Computed values

We ran r²SCAN+rVV10 on Al1 Bi1 Cl6 [P2₁/c] and found that its density is 3.28 g/cm³, its energy above competing phases is 7 meV/atom and its cohesive energy is 3.30 eV/atom.

When Cs2SnAs2 [Ibam] is calculated with HSE06, the computed least direct gap is 2.00 eV.

When C1 Ge3 [P-4m2] is calculated with PBE, the density of states within about 0.2 eV of the Fermi level is 0.085 states/eV per atom.

When WS₂ (tungsten disulphide) [P6₃/mmc] (applied [11-20]–[0001] shear of +4.5%) is calculated with HSE06@PBE, the computed band gap is 1.33 eV. As measured, unstrained WS2 (P63/mmc) has a band gap of 1.4 eV (indirect, bulk).

When Ge1 O7 Ta2 [F222] is calculated with PBE, the formation energy is -2.43 eV per atom.

We ran r²SCAN+rVV10 on Cs2 Pd3 Te4 [Fmmm] and found that its static dielectric constant is 10.8.

We ran r2SCAN on RbTiO2F [Pmm2] and found that its formation energy is -3.07 eV per atom.

We ran r²SCAN+D4 on Br1 F1 Hg4 O2 [C2] and found that its formation energy is -0.65 eV per atom.

We ran r²SCAN+rVV10 on Hg2 O4 U1 [P2/m] and found that its bulk modulus is 45 GPa.

We ran PBEsol+D3(BJ) on beta-sodium azide (+2% axial strain in the [11-20] direction) (remark: doubtful: the cells may differ in a second way, such as a distortion that only some of them made, so their differences needn't come from the stated change) and found that its mean electron effective mass is 1.05 electron masses.

We ran r²SCAN+rVV10 on vacancy-ordered double perovskite caesium hafnium iodide and found that its change of the mean refractive index with pressure is 85.91 10⁻³ per GPa, its largest stress-optic coefficient is 39.51 per TPa, its largest acousto-optic figure of merit for longitudinal sound is 207.81 10⁻¹⁵ s³/kg and its largest Brillouin figure n⁷p²/ρv is 892 10⁻⁹ m² s/kg.

We ran r²SCAN+U on Ca2FeO3 [C2/m] and found that its formation energy is -2.63 eV per atom.

When cristobalite-type boron arsenate is calculated with r2SCAN, the static dielectric constant is 5.4.

When LaAuAl [Cmc21] is calculated with r2SCAN, the density is 8.41 g/cm³, the energy above competing phases is 7 meV/atom, the cohesive energy is 4.46 eV/atom and the states at Fermi level is 0.46 per eV per atom.

We ran HSE06 on corundum-type indium sulphide and found that its computed least direct gap is 1.70 eV, its density is 4.89 g/cm³ and its energy above competing phases is 28 meV/atom. When In2S3 (β, I41/amd) is measured, the density is 4.61 g/cm³. When In2S3 (β, tetragonal, spinel type, I41/amd) is measured, the smallest direct gap is 2.03 eV.

We ran PBE on As3 Fe4 Mn2 [Amm2] and found that its density is 8.02 g/cm³, its energy above competing phases is 37 meV/atom, its cohesive energy is 4.17 eV/atom and its states at Fermi level is 0.68 per eV per atom.

We ran PBE+D3(BJ) on an atomically thin sheet of Sb2 Se2 Te1 [R3m] (1-layer-thick film) and found that its cleavage energy is 0.46 J/m².

When Be2 N3 P1 [Cmc2₁] is calculated with HSE06, the net magnetic moment is 0.00 μB per atom.

We ran r²SCAN+D4 on C1 F2 Y1 [R-3m] and found that its net magnetic moment is 0.00 μB per atom.

We ran PET-OMat-S+D3(BJ) (machine-learned potential) on ordered Si₀.₅Sn₀.₅ [P-6m2] (under biaxial strain of -0.8% in the (0001) plane) and found that its volume is 26.7 Å³ per atom.

When Br2 O1 Rb4 [I4/mmm] is calculated with PBE, the volume is 38.3 Å³ per atom. Experiment gives it a volume of 36.52 Å³/atom (diffraction).

We ran PBEsol on AgTeSe [P-3m1] and found that its density is 7.60 g/cm³ and its states at Fermi level is 0.46 per eV per atom.

When Cu2 Ge1 Na1 O4 [I-42m] is calculated with r2SCAN, the net magnetic moment is 0.12 μB per atom.

We ran r2SCAN on Pd1 Pt2 Th1 [Cmcm] and found that its formation energy is -1.12 eV per atom.